Compound	Space group	System	Functional	Result	experiment
tetragonal aluminium niobate (AlNbO4)	No. 109	-	r²SCAN	lowest optical phonon at the zone centre (negative if imaginary) 77.75 cm⁻¹; mean linear thermal expansion coefficient at 300 K 6.650 10⁻⁶/K; thermal expansion coefficient across the c axis at 300 K 6.909 10⁻⁶/K; thermal expansion coefficient along the c axis at 300 K 6.131 10⁻⁶/K; mean Grüneisen parameter at 300 K 1.590; heat capacity at constant pressure at 300 K 107.22 J/(mol K)	AlNbO4 (C2/m): heat capacity = 98.88 J/(mol K) (polycrystal, 273 K, DSC)
monoclinic FeV2S6	No. 12	uniaxial [010] strain of +2%	PBEsol+DMFT	electronic heat capacity coefficient γ 10.836 mJ/(mol K²)	-
A15 V3Al	-	+0.5% (001) biaxial strain	PBEsol+DMFT	electronic heat capacity coefficient γ 26.656 mJ/(mol K²)	-
orthorhombic Sc3Ni6Zn2In	No. 71	-	PBEsol+DMFT	electronic heat capacity coefficient γ 22.44 mJ/(mol K²)	-
triclinic Bi2CuIrO6	No. 2	-	r2SCAN+U	energy above hull 97 meV/atom; states at Fermi level 0.15 per eV per atom; unenhanced Sommerfeld coefficient 3.5 mJ/(mol K²); density 10.14 g/cm³; formation energy with spin-orbit coupling -1.007 eV/atom	-
TlGaI4	P21/c	-	r2SCAN+rVV10	vibrational entropy (50 K) 99.6 J/(mol K); vibrational entropy (100 K) 179.4 J/(mol K); vibrational entropy (200 K) 274.2 J/(mol K); vibrational entropy (298 K) 332.4 J/(mol K); vibrational entropy (600 K) 435.6 J/(mol K); vibrational entropy (1000 K) 511.8 J/(mol K)	-
monoclinic Sc4BiSbTe2	No. 10	-	r2SCAN+rVV10	energy above hull 38 meV/atom; cohesive energy 4.57 eV/atom; states at Fermi level 0.54 per eV per atom; unenhanced Sommerfeld coefficient 10.24 mJ/(mol K²); density 6.21 g/cm³; formation energy with spin-orbit coupling -1.159 eV/atom	-
trigonal Hf3ZrV8	No. 156	-	r²SCAN	energy above hull 34 meV/atom; cohesive energy 5.15 eV/atom; states at Fermi level 1.30 per eV per atom; unenhanced Sommerfeld coefficient 36.8 mJ/(mol K²); density 8.56 g/cm³; formation energy with spin-orbit coupling 0.026 eV/atom	-
orthorhombic Lu7Te	No. 63	-	r²SCAN	energy above hull 14 meV/atom; cohesive energy 4.40 eV/atom; states at Fermi level 0.99 per eV per atom; unenhanced Sommerfeld coefficient 18.72 mJ/(mol K²); density 9.99 g/cm³; formation energy with spin-orbit coupling -0.327 eV/atom	-
Sc3Mg2Al	P4/mmm	-	r²SCAN	energy above hull 19 meV/atom; cohesive energy 3.38 eV/atom; states at Fermi level 0.61 per eV per atom; unenhanced Sommerfeld coefficient 8.64 mJ/(mol K²); density 2.67 g/cm³	-
tetragonal La4CuAg	No. 123	-	r²SCAN	energy above hull 21 meV/atom; cohesive energy 3.87 eV/atom; states at Fermi level 0.98 per eV per atom; unenhanced Sommerfeld coefficient 13.92 mJ/(mol K²); density 6.65 g/cm³	-
triclinic bismuth tantalate (BiTaO4)	-	-	r²SCAN	isochoric heat capacity (50 K) 27.6 J/(mol K); isochoric heat capacity (100 K) 58.2 J/(mol K); isochoric heat capacity (200 K) 98.4 J/(mol K); isochoric heat capacity (298 K) 118.8 J/(mol K); isochoric heat capacity (600 K) 139.8 J/(mol K); isochoric heat capacity (1000 K) 145.8 J/(mol K)	BiTaO4 (phase not stated): heat capacity = 119.3 J/(mol K) (298.15 K)